First-principles data

With r2SCAN+rVV10 and r2SCAN, we obtain for BaSn3S4 [Pm] a C46 of -0.6 GPa. With DFT (r2SCAN), we obtain for the (100) surface of LaNi2BiAs [P4/nmm] (4.4 Å film) (remark: doubtful: the cells may differ in a second way, such as a distortion that only some of them made, so their differences needn't come from the stated change) a surface energy of 0.73 J m⁻². Calculations on Rb3NbSe4 [I-43m] with r2SCAN+rVV10 yield an energy separation between the two highest valence bands of 0.00 eV. With r2SCAN+rVV10, we obtain for RbNaS (100) [P4/nmm] (RbNaS termination above RbNaS) a vertical relaxation of surface rubidium (negative towards the centre of the slab) of -0.05 Å, a vertical relaxation of surface sodium (negative towards the centre of the slab) of 0.07 Å and a vertical relaxation of surface sulfur (negative towards the centre of the slab) of -0.21 Å. With DFT (r2SCAN), we obtain for Sc4Pd3Pt2 [C2/m] a C46 of -6.1 GPa. With DFT (r2SCAN), we obtain for Zr3RhZn2 [P4/mmm] a Zr–Rh nearest-neighbor distance of 2.84 Å and a Zr–Zn nearest-neighbor distance of 2.88 Å. Calculations on α-cristobalite GeO2 [P41212] (under biaxial strain of -1.5% in the (100) plane) with hybrid DFT (HSE06) yield a calculated lowest direct band-gap energy E_dir of 5.462 eV. Experiment gives unstrained GeO2 (rutile, P42/mnm) a band gap of 4.68 eV (10 K, optical absorption). Calculations on HfTiN [Cmmm] with DFT (r2SCAN) yield a ΔE_f of -1.39 eV/atom. With PET-MAD-S 1.6 (machine-learned potential), we obtain for Cd2Hg2ZnTe5 [Cm] a softest optical mode frequency at q = 0 (negative if unstable) of 19.78 cm⁻¹. Calculations on C12H14N2OS [P-1] with r2SCAN+rVV10 yield an electron DOS effective mass of 8.7 mₑ, an effective density of states in the conduction band at 300 K of 6.4e+20 cm^-3, an energy offset of the second conduction band from the first of 0.02 eV, a hole eff. mass of 9.4 mₑ, a hole density-of-states effective mass of 9.2 mₑ and a hole effective density of states (Nv) at 300 K of 7e+20 cm^-3. With hybrid DFT (HSE06), we obtain for Re5S2Se4Te4 [P3m1] an electronic density of states near the Fermi level (within about 0.4 eV) of 0.531 states/eV per atom. Calculations on InGa2Al2P5 [I-4m2] (using the InGa2Al2As5 cell parameters) with hybrid DFT (HSE06) yield a calculated lowest direct band-gap energy E_dir of 1.766 eV. With DFT (r2SCAN), we obtain for Sn5O2(PO4)2 [P-1] a shear elastic modulus of 12 GPa and an elastic modulus (E) of 30 GPa. Calculations on Zr2S3 [P21/m] with DFT (r2SCAN) yield a ΔE_f of -1.81 eV/atom. Calculations on P63/mmc Ti(10-11) on P-3m1 MgO2H2(0001) with r2SCAN+rVV10 yield a closest atomic contact across the interface of 2.10 Å and an interfacial dipole of 3.85 eV. With GFN1-xTB (tight binding), we obtain for In3AlP3As [P3m1] (under biaxial strain of -1.5% in the (0001) plane) a volume of 24.8 Å^3/atom.